Calculated properties

Task: estimate the r2SCAN+rVV10 result for monoclinic NaTiF4 in P2_1/c, No. 14.
Answer: computed E_gap 1.14 eV

When AlN (P63mc) is measured, the band gap is 6.23 eV (wurtzite, direct).
Task: estimate the r2SCANh result for AlN.
Answer: computed E_gap 5.58 eV

Task: estimate the PBEsol result for cristobalite-type BAsO4 (at a pressure of 9 GPa).
Answer: computed E_gap 4.41 eV

When Na (phase not stated) is measured, the band gap is 0 eV (a metal, no gap).
Q: What does PBE+D4 give for hexagonal close-packed Na?
A: The computed E_gap is 0.00 eV.

As measured, WO3 (P21/c) has a band gap of 2.75 eV.
Q: What does HSE06 give for cubic WO3 in Fd-3m, No. 227?
A: The computed E_gap is 3.92 eV.

Measurements on SrS (Fm-3m) find a band gap of 4.32 eV (an indirect gap, at an unstated temperature).
Task: estimate the GLLB-SC result for rock salt SrS.
Answer: computed E_gap 4.85 eV

Q: What does PBE give for tetragonal ScGaAl2N4 in P4mm, No. 99?
A: The computed E_gap is 0.81 eV.

In experiments on CaSe (NaCl type, Fm-3m) at ambient pressure, the band gap is 3.85 eV (single crystal, 2 K, indirect, X conduction band to Γ valence band).
Q: What does GW (G0W0 from PBE) give for rock salt CaSe (at a pressure of 1.5 GPa)?
A: The computed E_gap is 3.48 eV.

Measurements on unstrained Cs2SnCl6 (vacancy-ordered double perovskite, Fm-3m) find a band gap of 3.9 eV.
Q: What does WC give for vacancy-ordered double perovskite Cs2SnCl6 in Fm-3m (+1% biaxial strain in the (001) plane)?
A: The computed E_gap is 2.65 eV.

Q: What does r2SCAN+rVV10 give for K3LuBr6 in P-31c?
A: The computed E_gap is 5.22 eV.

Task: estimate the PBE result for antiperovskite Fe3SnN.
Answer: computed E_gap 0.00 eV

Q: What does r2SCAN+U give for tetragonal ordered K0.25Li0.75F in P4mm, No. 99 (NM calculation)?
A: The computed E_gap is 5.85 eV.

Q: What does r²SCAN give for rhombohedral Mn6FeRu in R-3m, No. 166?
A: The computed E_gap is 0.00 eV.

Task: estimate the HSE06 result for tetragonal K2NiH4 in I4/mmm, No. 139.
Answer: computed E_gap 3.08 eV

Task: estimate the HSE06 result for rhombohedral InAsF6 in R-3, No. 148.
Answer: computed E_gap 4.78 eV

Task: estimate the HSE06 result for orthorhombic KCaBr3 in Cmcm, No. 63.
Answer: computed E_gap 5.71 eV

Q: What does r²SCAN give for tetragonal V4Ni5Sb5 in I-4, No. 82?
A: The computed E_gap is 0.00 eV.

Q: What does r²SCAN give for Hf2ZrBeN in Cmcm?
A: The computed E_gap is 0.00 eV.

In the lab, unstrained BaS (Fm-3m) shows a band gap of 4.0 eV.
Q: What does HSE06 give for rock salt BaS (-1% (001) biaxial strain)?
A: The computed E_gap is 3.05 eV.

Task: estimate the HSE06@PBE result for SnGeO4 in I-4m2 (+2.4% uniaxial strain along [001]).
Answer: computed E_gap 2.50 eV

Task: estimate the PBE result for MoCrC2S2 in P2/m.
Answer: computed E_gap 0.00 eV

Q: What does GW (G0W0 from PBE) give for antifluorite Be2C (+1.6% [111] uniaxial strain)?
A: The computed E_gap is 1.91 eV.

Task: estimate the PBEsol result for a (100)-oriented tetragonal ordered Hf0.5Zr0.5Se2 surface in I-4m2, No. 119 (7.9 Å thick film) (remark: doubtful: the cell's symmetry or starting geometry may have kept it from a lower structure).
Answer: computed E_gap 0.39 eV

Task: estimate the r2SCAN+rVV10 result for hexagonal C3N4 in P-6m2, No. 187.
Answer: computed E_gap 1.67 eV

Experimentally, GaSe (P63/mmc) has a band gap of 2.0 eV.
Task: estimate the DD-r2SCANH with spin-orbit coupling result for beta-GaSe in P6_3/mmc, No. 194.
Answer: computed E_gap 2.25 eV

Task: estimate the HSE06 result for a 2D sheet of rhombohedral Zr2N2ClBr in R3m, No. 160 (3 ML).
Answer: computed E_gap 2.22 eV

Q: What does HSE06 give for rhombohedral Rb2Ge2O5 in R32, No. 155?
A: The computed E_gap is 4.96 eV.

Q: What does HSE06 give for TlBO2 in P21?
A: The computed E_gap is 3.72 eV.

Task: estimate the LDA result for tetragonal TaRuAgAl in I-4m2, No. 119.
Answer: computed E_gap 0.00 eV

Task: estimate the BLYP result for cubic BaZn in Pm-3m, No. 221 (cell parameters taken from BaCd).
Answer: computed E_gap 0.00 eV

Q: What does PBE give for trigonal PbAg2S2 in P-3m1, No. 164?
A: The computed E_gap is 0.27 eV.

Measurements on V2O5 (Pmmn) find a band gap of 2.06 eV (powder, diffuse reflectance).
Q: What does HSE06 give for beta-V2O5 in P21/m?
A: The computed E_gap is 2.89 eV.